Computed values

| crystal | space group | system | functional | remark | result | experimental value |
|---|---|---|---|---|---|---|
| IrAu2Zn8 | Immm, #71 | - | r²SCAN | - | volume 15.2 Å³/atom | - |
| C6H8N2O2 | P21/c, #14 | - | HSE06+BSE | - | binding energy of the lowest direct exciton 1.604 eV; energy of the lowest bright exciton 2.428 eV | - |
| Eu3As2S8 | R-3c, #167 | (01-12)-oriented surface, 2 S termination above Eu, from the bulk band edges | r2SCAN+rVV10 | - | surface electron affinity 3.64 eV | - |
| MnIr3Al4 | Pmmm, #47 | (001)-oriented surface, IrAl termination above MnAl | r²SCAN | - | work function 4.62 eV | - |
| potassium cuprate(III) | Cmcm, #63 | - | r²SCAN | - | hole mass (along c) 1.2 m_e; hole mass (along b) 11 m_e | - |
| MnAu | P4/mmm, #123 | - | r²SCAN | - | volume 16.4 Å³/atom | - |
| SmBi2O4Br | P4/mmm, #123 | Sr replacing Sm (Sr_{Sm}) | the study of a defect (r2SCAN, against HSE06's band edges, with one trapped carrier's self-interaction removed) | - | defect's formation energy in mid-gap, under the growth that favours it 0.82 eV | - |
| SrBi2O6 | P-31m, #162 | - | r²SCAN | - | net magnetic moment 0.00 μB/atom | - |
| ZrNbGa | P63/mmc | - | r²SCAN | - | formation energy -0.45 eV/atom | - |
| corundum-type Co4Nb2O9 | - | - | r2SCAN+U | - | mean electron effective mass 5.30 m_e | - |
| Mo2CrMn | Fm-3m, #225 | - | SevenNet-l3i5 (machine-learned potential) | - | shear modulus (Hill average) 68.61 GPa; Young's modulus (Hill average) 184.8 GPa; elastic constant C11 276.0 GPa; elastic constant C12 163.7 GPa; elastic constant C44 78.45 GPa; Poisson's ratio (Hill average) 0.347 | - |
| SrYInBr6 | P-31c | - | r2SCAN+rVV10 shifted to the HSE06 gap | - | refractive index at 589 nm (across c) 1.96; refractive index at 589 nm (along c) 1.94 | - |
| Cs2Li2HfS4 | C2/m, #12 | - | r2SCAN shifted to the HSE06 gap | - | refractive index at long wavelengths 2.20; electronic permittivity 4.86; refractive index at 589 nm 2.34; birefringence at long wavelengths 0.109; birefringence at 589 nm 0.178; onset of direct absorption at 1 per μm 2.55 eV | - |
| AuCuAl | Ama2, #40 | - | PET-MAD-S 1.6 (machine-learned potential) | without LO-TO splitting | highest zone-center phonon frequency 266 cm-1 | - |
| orthorhombic SiAs2 | Pbam | electrons | r2SCAN with spin–orbit coupling | - | highest power factor over relaxation time (300 K) 14 ×10¹⁰ W/(m K² s); highest power factor over relaxation time (600 K) 41 ×10¹⁰ W/(m K² s); highest power factor over relaxation time (900 K) 68 ×10¹⁰ W/(m K² s) | - |
| silicon oxide phosphate | R-3, #148 | interstitial Si (Si_{i}) | DD-RSH-CAM | further charges may be stable | transition level above valence band (-1/-2) 9.05 eV; transition level below conduction band (-1/-2) 1.87 eV; transition level above valence band (-2/-3) 10.42 eV; transition level below conduction band (-2/-3) 0.49 eV | - |
| Ba2FeNi2N2 | Cmce | - | r²SCAN | - | states at the Fermi level 0.34 per eV per atom | - |
| Y3Au4Al2 | C2/m, #12 | - | r²SCAN | - | plasma frequency 3.95 eV; rms Fermi velocity 5.36 ×10⁵ m/s; resistivity times mean free path 17.9 ×10⁻¹⁶ Ω m²; lowest plasma frequency 3.03 eV; highest plasma frequency 4.56 eV; resistivity times mean free path along best axis 14.3 ×10⁻¹⁶ Ω m² | - |
| Hf10FeSb5 | I422, #97 | - | r²SCAN | - | field gradient Vzz (Fe) 3.19 ×10²¹ V/m²; field gradient's asymmetry (Fe) 0.06 | - |
| Ba2MnSe3 | Pnma, #62 | - | r2SCAN+rVV10 | - | calculated band gap 1.87 eV | - |
| magnesium gallate | R3m, #160 | - | r²SCAN | without LO-TO splitting | highest zone-center phonon frequency 721 cm-1 | MgGa2O4 (alloy, Fd-3m): highest zone-centre phonon = 752.2 cm⁻¹ (Raman) |
| cadmium manganite | I41/amd, #141 | at 300 K | r2SCAN+U | - | frequency below which heat is carried (50%) 68 cm-1; frequency below which heat is carried (90%) 283 cm-1 | - |
| sodium thioarsenate | I-43m, #217 | - | r²SCAN | - | formation energy -0.92 eV/atom | - |
| Mg30NiFeO32 | P4/mmm, #123 | - | r2SCAN+U | - | energy above hull 5 meV/atom; density 3.77 g/cm³ | - |